First-principles data

We ran r2SCAN, with independent particles on rhombohedral LiAg$_6$F$_{12}$ [R$\bar{3}$] and found that its film extinction coefficient at 248 nm is 0.46 and its optical constant n of the film at a wavelength of 248 nm is 1.31.
When L21 Ni$_2$VAl is calculated with r²SCAN (remark: metallic, and in good metals electrons carry most of the heat), the B/G is 3.12, the longitudinal speed of sound is 6.48 km s⁻¹, the S-wave velocity V$_S$ is 3.07 km s⁻¹, the average sound velocity is 3.46 km s⁻¹, the Debye temperature (Θ$_D$) is 451 K and the minimum phonon thermal conductivity is 1.4 W/m-K. Measurements on it find a Debye temperature of 358 K (calorimetric, low-temperature specific heat).
When the 119Sn Mössbauer spectrum of Sc3Ir2PdSn3 [P-62m] is calculated with r²SCAN, the Sn Mössbauer shift δ (w.r.t. CaSnO$_3$ or SnO$_2$) is 1.61 mm/s, the electric quadrupole splitting at the tin nucleus is -1.23 mm/s, the principal EFG component V$_{zz}$ at the Sn site is 13.6 ×10²¹ V/m² and the EFG asymmetry parameter η at the Sn site is 0.75.
When cubic YPd$_6$O$_8$ [Fm$\bar{3}$m] is calculated with r²SCAN, the ΔE$_f$ is -1.14 eV per atom.